First-principles data

r2SCAN meta-GGA gives InZn5Mg6 [#10] an E_f of -0.1 eV atom⁻¹.
r²SCAN+rVV10 gives cubic niobium carbide (100) grown on cubic lead sulfide (100) (remark: this method failed a lab check: work of separation) an ideal work of separation of 0.72 J/m².
r2SCAN meta-GGA gives Ni4Ca3As4 [#71] a volume-normalized absorption cross section of a small nanosphere in water (400–700 nm) of 25 μm²/μm³ and a volume-normalized absorption cross section of a small nanosphere in water (700–1350 nm) of 8.1 μm²/μm³.
r²SCAN+U gives Cr2FeBiO8 [#12] an average Bi Bader charge of 2.66 e, an average Fe Bader charge of 1.96 e, an average Cr Bader charge of 2.10 e and an average O Bader charge of -1.10 e.
r2SCAN meta-GGA predicts that SmOF [#62] (at T = 300 K) has a 3rd-order/2nd-order force ratio in percent for thermal displacements with classical statistics of 14, a four-phonon share of heat-carrying phonon scattering in per cent of 23 and a percentage contribution of tunneling to thermal conductivity of 17.
When In2CdTe4 (I-4) is measured, the band gap is 1.27 eV (optical absorption). HSEsol gives defect chalcopyrite In2CdTe4 a theoretical energy band gap of 1.6 eV.
r²SCAN+rVV10 gives C9H4I2OS2 [#14] a theoretical E_g (direct) of 2.62 eV and a bandgap calculated with spin–orbit coupling (SOC) of 2.57 eV.
r2SCAN meta-GGA gives CuLaBaSi3 [#69] a mean atomic volume of 23 A^3/atom.
r²SCAN+rVV10 shifted to the HSE06 gap predicts that C28H32NiP2S2 [#2] has a refractive index extrapolated to infinite wavelength of 1.85, an electronic contribution to the dielectric constant of 3.41, a refractive index at a wavelength of 589 nm of 1.90, a zero-frequency electronic birefringence Δn(0) of 0.211, an optical anisotropy Δn (589 nm) of 0.241 and an Abbe number (ν_d) of 19.
HSE06 hybrid DFT predicts that a pair made of an aluminum dopant on a silicon site and a nitrogen dopant on a carbon site in 4H-SiC has a binding energy E_b (energy released on pairing) for Fermi energy at the valence band edge of 0.89 eV, a binding energy E_b (energy released on pairing) for Fermi energy at mid-gap of 1.06 eV, a binding energy E_b (energy released on pairing) for Fermi energy at the conduction band edge of 1.06 eV and a binding energy E_b (energy released on pairing) for neutral pair from neutral constituents of 4.03 eV.
r²SCAN, quasi-harmonic to first order predicts that YGd3O6 [#148] has an α_V/3 at 300 K (r2SCAN) of 6.6 ×10⁻⁶ K⁻¹, an average linear thermal expansion coefficient from 300 to 1000 K calculated with r2SCAN of 7.67 ×10⁻⁶ K⁻¹, a Grüneisen γ (300 K, r²SCAN) of 1.27 and a (∂P/∂T)_V at 300 K (r2SCAN) of 2.78 MPa/K.
SCAN gives NbTa5CN2 [#156] a theoretical energy band gap of 0.0 eV.
When Cs2UO2Cl4 (C2/m) is measured, the volume is 28.58 Å³/atom (100 K, diffraction). DFT (PBEsol) gives Cs2UO2Cl4 [C2/m] a mean atomic volume of 29 A^3/atom.
optB86b-vdW predicts that Hf2ZrScNb4 [Cmm2] (1 + 1 superlattice) (remark: doubtful: it includes the strain energy of another functional's geometry) has an E_f of 0.1 eV atom⁻¹.
r2SCAN meta-GGA gives AgCuY2O4 [#164] ((2+2) SL) a theoretical energy band gap of 2.3 eV.
r²SCAN+rVV10 gives YPSe2S2 [#2] (at T = 600 K) a median phonon group velocity (heat-carrying modes, minimum-κ direction) of 1.1 km/s and a median τ_ph (heat carriers, lowest-κ direction) of 12 ps.